Calculated properties

formula & space group & case & functional & remark & result & experiment \\
\hline
NiPd3Se8 & C2/m, no. 12 & - & r2SCAN+rVV10 & - & plasma frequency 4.01 eV; Fermi velocity vF (rms) 5.55 ×10⁵ m/s; ρ0λ product 18.0 ×10⁻¹⁶ Ω m²; ħω_p,min 3.73 eV; highest plasma frequency ωp in any direction 4.24 eV; ρλ along the most favorable axis 16.8 ×10⁻¹⁶ Ω m² & - \\
Na2(OH)I & P21/m & - & r2SCAN shifted to the HSE06 gap & - & direct absorption onset at α = 1 μm⁻¹ 4.07 eV; computed optical absorption onset relative to Eg 0.20 eV; direct absorption onset at α = 10 μm⁻¹ 5.50 eV; coefficient of direct absorption for 589 nm light 0.00 per μm; photovoltaic efficiency limit of a 0.5 μm film from direct optical transitions 0.1 % & - \\
La2NiRh4Sb3 & P-4m2, no. 115 & - & DFT-r2SCAN & - & Rh 4d PDOS per atom integrated over occupied states 8.5; rhodium 4d band centre (filled states only, Fermi level at zero) -2.66 eV; Sb 5s PDOS per atom integrated over occupied states 1.5; antimony 5s band centre (filled states only, Fermi level at zero) -10.28 eV; Sb 5p PDOS per atom integrated over occupied states 3.3; antimony 5p band centre (filled states only, Fermi level at zero) -3.83 eV & - \\
ZrPt2Zn2 & P21/m, no. 11 & - & DFT-r2SCAN & - & formation energy -0.8 eV/atom & - \\
MgPd4Sn3 & I4/mmm, no. 139 & - & DFT-r2SCAN & - & formation energy -0.5 eV/atom & - \\
Ir2MoSi & P4/mmm, no. 123 & - & DFT-r2SCAN & - & cell volume per atom 14 Å³/atom & - \\
Mg2Pd5Ag & I4/mmm, no. 139 & - & DFT-r2SCAN & - & (ρλ)_max (worst transport axis) 11.1 ×10⁻¹⁶ Ω m² & - \\
Sr8ZnGa2 & C2/m & - & DFT-r2SCAN & - & Zn quadrupolar asymmetry parameter ηQ 0.91; electric field gradient (EFG) Vzz at gallium nuclei -4.48 ×10²¹ V/m²; Ga quadrupolar asymmetry parameter ηQ 0.74; absolute value of the nuclear quadrupole coupling constant of gallium 18.5 MHz; highest Ga NQR frequency 10.1 MHz & - \\
YbSc2Bi & Cmcm, no. 63 & - & r2SCAN+rVV10 & - & average Bader volume of Yb 19.7 Å^3; average Bader volume of Sc 19.5 Å^3; average Bader volume of Bi 45.3 Å^3 & - \\
InGa2AlN2As2 & Cm & - & DFT-r2SCAN & - & density of electronic states g(E) within roughly 0.2 eV on either side of the Fermi level 0.057 states/eV per atom & - \\
Sc3Cu2In & P4/mmm, no. 123 & - & DFT-r2SCAN & - & small-sphere absorption in water over the 400–700 nm range 19 μm²/μm³; small-sphere absorption in water over the 700–1350 nm range 9.0 μm²/μm³ & - \\
C8H12MnN10O2 & Cc, no. 9 & - & r2SCAN+rVV10 & - & K/μ 2.26; longitudinal sound velocity vL 4.17 km/s; transverse acoustic velocity 2.20 km/s; average sound speed v_avg 2.46 km/s; Debye temperature 343 K; minimum lattice thermal conductivity κ_min 1.0 W/(m K) & - \\
hexagonal Pd2Ge & P-62m, no. 189 & dilute-limit Rh incorporation & DFT-r2SCAN & it replaces Pd; with a chemical potential of -0.73 eV for the replaced atom & dissolution energy from the elemental solute -0.69 eV & - \\
Hf4Fe2In5 & Pbam & - & DFT-r2SCAN & - & compression modulus 100 GPa & - \\
Ba2CuWO6 & I4/mmm, no. 139 & - & r2SCAN+U & - & Néel temperature 37 K; magnetic ordering temperature in the mean-field approximation 79 K; asymptotic Curie temperature -79 K; width of the magnon spectrum 41 meV; maximum magnon velocity v_max 35 km/s & Ba2CuWO6 (I4/m): Néel temperature = 28 K (by muon spin rotation, on a powder) \\
Cd2SiGeO6 & R-3, no. 148 & 0% unlike-species pairs, R-3 ordering & DFT-HSE06 & - & energy relative to the R3 ordering 11.78 meV atom⁻¹ & - \\